At the r2SCAN+rVV10 level, a-Si0.81Al0.19O0.762N0.762 (remark: a learned potential made the glass) shows a harmonic heat capacity (500 K) of 0.970 J/(g K) and a harmonic heat capacity (600 K) of 1.04 J/(g K). According to r2SCAN+U, a random solid solution of Sr0.125Ca0.875V3O7 (Pnma) has a mixing energy of 1.3 meV/atom, an interaction parameter of 0.126 eV per shared site, a net spin moment of 0.00 μB/atom, a density of 3.58 g/cm³ and a volume above Vegard's law of -0.2 %. At the OFR2 level, ScTi3P2 (I4mm) (remark: doubtful: it includes the strain energy of another functional's geometry) shows a formation energy of -1.11 eV per atom. According to r2SCAN+U, ZnCrP2O7 (P-1) has an electrons per atom (filled shells, O 2p) of 4.9 and a band centre from the valence band top (filled shells, O 2p) of -5.44 eV. According to Hartree-Fock, CsRb3Te2 (P-4m2) has a calculated smallest direct gap of 7.151 eV. According to r2SCAN with HSE06 band edges, carbon on the oxygen site in Y2Mo4O15 (P2_1/c) (at (0.26, 0.64, 0.38) on a 4e lattice site) (remark: further charges may be stable) has a zero phonon line (electron capture at charge +4) of 2.43 eV, a relaxation energy (electron capture at charge +4) of 0.90 eV, an emission peak if radiative (electron capture at charge +4) of 1.54 eV and an emission width at 300 K (electron capture at charge +4) of 0.56 eV. At the r2SCAN with HSE06 band edges level, the hydrogen interstitial in thortveitite-type Sc2Ge2O7 (C2/m) (under the most favorable growth conditions for the defect) (remark: The perfect crystal gains by a distortion that a defect or a carrier set off in another calculation, so it is probably unstable at 0 K, and these numbers are for the undistorted form) shows a formation energy with Fermi level in mid gap of 0.37 eV. In the lab, CuGaS2 (I-42d) shows a thermal conductivity of 9.3 W/(m K) (295 K). At the PBEsol level, chalcopyrite CuGaS2 shows a lowest optical phonon at the zone centre (negative if imaginary) of 83.63 cm⁻¹, a mean lattice thermal conductivity at 300 K of 14.68 W/(m K), a lattice thermal conductivity across the c axis at 300 K of 14.28 W/(m K), a lattice thermal conductivity along the c axis at 300 K of 15.47 W/(m K) and a mean lattice thermal conductivity at 300 K with a single isotope of each element of 14.82 W/(m K). According to r2SCAN with HSE06 band edges, a nitrogen interstitial in ScWN3 (R3c) (remark: further charges may be stable) has a transition level above valence band (+5/+1) of 1.67 eV, a transition level below conduction band (+5/+1) of 0.77 eV, a transition level above valence band (+1/-1) of 1.75 eV and a transition level below conduction band (+1/-1) of 0.69 eV. According to PET-OMAD-S (machine-learned potential), Ta3NbTi2C6 (P3m1) has a lowest optical phonon at the zone centre (negative if imaginary) of 72.50 cm⁻¹. At the r2SCAN level, Ru2PtAl3 (P4/mmm) shows an elastic constant (C11) of 330 GPa, an elastic constant (C12) of 174 GPa, an elastic constant (C13) of 140 GPa, an elastic constant (C33) of 384 GPa, an elastic constant (C44) of 112 GPa and an elastic constant (C66) of 132 GPa. At the PBEsol+D3(BJ) level, BeZn3Te4 (P-43m) (+0.75% (111) biaxial strain) (remark: without LO-TO splitting) shows a highest zone-center phonon of 451 cm⁻¹.